Simulation summary

Measurements on RbO2 (tetragonal CaC2 type, I4/mmm) find a formation enthalpy of -285 kJ/mol (298 K). When rubidium hyperoxide (RbO2) (I4/mmm) is calculated with MACE-MPA-0 (machine-learned potential), the enthalpy of formation is -1.0 eV per atom.

When BaTb2O4 (Pnma) is calculated with r²SCAN+rVV10, the elastic shear modulus is 64 GPa and the Young's modulus is 164 GPa.

We ran PET-OMAD-S (machine-learned potential) on Mg2SeS (P4/mmm) and found that its incompressibility is 69 GPa.

In experiments on SbPS4 (P-1), the volume is 25.58 Å³/atom (293 K, diffraction). We ran r²SCAN+D4 on antimony thiophosphate (SbPS4) (C2) and found that its average volume per atom is 24 Å3/atom.

Experiment gives GaP (F-43m) a band gap of 2.34 eV (zinc blende, 10 K). When gallium monophosphide (GaP) is calculated with GW (G₀W₀@PBE), the calculated Eg is 2.1 eV.

We ran r²SCAN on Rh2NbIn (Fm-3m) and found that its average volume per atom is 16 Å3/atom.

We ran GLLB-SC on BaCa2Sb2 (P-3m1) and found that its hole conductivity effective mass (directional harmonic mean) is 0.569 m_e.

We ran PBEsol on Li2Pt2B (P4/mbm) and found that its net spin moment is 0.0 μB per atom.

We ran PBE on ErSCl (Pmmn) and found that its ρ_calc is 4.28 g/cc and its energy above the lowest-energy combination of other phases is -11 meV atom⁻¹.

We ran r²SCAN on CaPd2H (I4/mmm) and found that its average volume per atom is 15 Å3/atom.

When YBi2O4Br (P4/mmm) is calculated with PBE, the ρ_calc is 7.53 g/cc, the energy above the lowest-energy combination of other phases is -51 meV atom⁻¹ and the cohesive energy (E_coh) is 4.87 eV per atom.

We ran r²SCAN on trigonal sodium lithium sulfate and found that its static dielectric constant is 6.

When Ba3BiBO3 (P6_3/mmc) is calculated with r²SCAN+rVV10, the average volume per atom is 25 Å3/atom.

When Sr2PtH4 (I4/mmm) is calculated with PBEsol, the ρ_calc is 5.72 g/cc and the DOS at the Fermi level is 0.32 per eV per atom.

We ran r²SCAN with independent particles and HSE06's gap, at 589 nm on RbAuS (Cmcm) (gap: HSE06, wavelength: 589, thickness: 500) and found that its n at 589 nm (for ħω < direct Eg) is 2.25 and its double refraction at 589 nm (if that is longer than the direct-gap wavelength) is 0.449.

We ran r²SCAN+U on Ba2NiRhO6 (R-3m) and found that its net spin moment is 0.2 μB per atom.

As measured, ZnSe (zinc blende, F-43m) at ambient pressure has a highest zone-centre phonon of 205 cm⁻¹ (powder, 300 K, Raman scattering). When zinc monoselenide (ZnSe) (under an applied pressure of 0.5 GPa) is calculated with PBEsol (remark: without LO-TO splitting), the highest optical phonon frequency at Γ is 213 1/cm.

We ran PBE on hcp zinc metal (under an applied pressure of 12 GPa) and found that its mean density of states in a window of roughly ±0.2 eV centred on EF is 0.193 states/eV per atom.

Experimentally, CsS (Immm) has a volume of 43.97 Å³/atom (diffraction). When CsS (Immm) is calculated with r²SCAN, the average volume per atom is 43 Å3/atom.

We ran HSE06+D3 on BiCuSeBr2 (Cmcm) (spin polarization neglected) and found that its calculated Eg is 1.3 eV.

When lanthanum yttriate (LaYO3) (P3m1) (under an applied pressure of 6 GPa) is calculated with PBEsol, the frequency of the lowest Γ-point optical mode (negative values denote imaginary frequencies) is 128.6 1/cm, the lattice thermal conductivity at 300 K, averaged over x, y and z is 7.959 W m-1 K-1, the κ_lat ⊥ c at 300 K is 7.679 W m-1 K-1, the lattice thermal conductivity in the c direction at 300 K is 8.518 W m-1 K-1 and the isotopically pure lattice thermal conductivity κ_pure at 300 K, averaged over x, y and z is 7.960 W m-1 K-1.

We ran VASP (PBEsol with hybrid band edges) on Cu2O:Li ([Li] = 10^18 cm⁻³, growth temperature 688 °C, anion share 1) and found that its acceptor depth is 0.145 eV.

We ran HSE06 on LiCr2O4 (P21/c) and found that its HSE06 band gap is 0.00 eV.

We ran MACE-MPA-0 (machine-learned potential) on GeSiO4 (I-4) and found that its enthalpy of formation is -2.4 eV per atom.